Simulation summary

hexagonal KNbS2 (P63/mmc, hexagonal) | DFT (LDA) | mean atomic volume: 18.9 Å³/atom; vs experiment: volume = 19.65 Å³/atom (diffraction)